Fr2TlEuF6 (space group Fm-3m, no. 225) | r2SCAN shifted to the HSE06 gap | direct-transition absorption onset at α = 10 × 10⁴ cm⁻¹: 3.39 eV | direct optical absorption coefficient α at λ = 589 nm: 0.00 per μm | ideal solar cell efficiency for a 0.5 μm thick absorber with direct absorption only: 2.4 %
MgZn2O3 (space group P-3m1, no. 164) | DFT-HSE06 | computed band gap: 3.8 eV; vs measured: MgZn2O3 (alloy, P63mc): band gap 3.99 eV (film, optical transmission)
SnV2O6 (space group P-31m, no. 162) | DFT-r2SCAN (remark: In frozen waves, with the same functional and other k-points, the mode nearest to the one at 206 cm⁻¹ lies at 191, so that frequency is doubtful) | slope of ω(P) for the highest-energy phonon: 5.8 cm-1/GPa | mode Grüneisen parameter γ(ω_max): 1.75 | lowest mode Grüneisen parameter γ_i, excluding modes below 50 cm-1: -0.29 | bulk modulus: 224 GPa
Na2MgCdCl6 (space group R3) | DFT-r2SCAN | mean Bader charge on sodium atoms: 0.89 e | mean Bader charge on magnesium atoms: 1.75 e | mean Bader charge on cadmium atoms: 1.25 e | mean Bader charge on chlorine atoms: -0.79 e